First-principles data

crystal  space group  system  functional  remark  result  lab value
vacancy-ordered double perovskite Rb$_2$SnCl$_6$  -  -  HSE06@PBE  -  theoretical minimum vertical band gap 3.866 eV  optical gap 4.42 eV (powder, diffuse reflectance)
AgPN$_2$  I-42d  pressure: 16 GPa  r2SCAN meta-GGA  -  unit cell dimension a 4.759 Å; lattice parameter c 7.272 Å; density 6.729 g/cm3; average nearest-neighbor distance ⟨d$_{NN}$⟩ 1.792 Å; smallest first-neighbour distance of nitrogen 1.617 Å; maximum first-shell N–neighbour separation r$_{max}$ 1.617 Å  -
Ba$_2$La$_4$As$_3$O$_2$  I4/mmm  -  r²SCAN+rVV10  metallic, and in good metals electrons carry most of the heat  B/G ratio 2.03; longitudinal elastic wave velocity (v$_l$) 4.14 km s⁻¹; transverse acoustic velocity 2.26 km s⁻¹; mean acoustic wave velocity 2.52 km s⁻¹; Debye temp. 249 K; κ$_{ph}$,min 0.53 W/m-K  -
Ni3AuN  Pm-3m  -  r2SCAN meta-GGA  -  magnetic moment per atom 0.2 Bohr magnetons per atom  -
WSSe  R3m  +0.5% biaxial strain in the (0001) plane  GFN1-xTB (tight binding)  doubtful: it relaxed to a cell whose proportions differ from the given one's by over 8%; without LO-TO splitting  highest-frequency Γ mode without LO–TO splitting 416 cm⁻¹  WSSe (Janus 2H-type monolayer, P3m1): highest zone-centre phonon 423 cm⁻¹ (monolayer, 10 K, Raman)
Hf$_2$PtSe$_3$STe$_2$  Cm  -  r²SCAN+D3(BJ)  -  smallest first-neighbour distance of tellurium 2.692 Å; maximum first-shell Te–neighbour separation r$_{max}$ 2.930 Å  -
Tl$_3$FeO$_6$  Cmc2$_1$  -  HSE06 hybrid DFT  -  theoretical electronic band gap 0.6 eV  -
SrS3  Aea2  Cl on S's site, site 8b at 0.14 0.17 0.64  HSE06 hybrid DFT  further charges may be stable  acceptor ionization energy (0/-1) 0.09 eV; charge-state transition level (0/-1) under the CBM 1.93 eV  -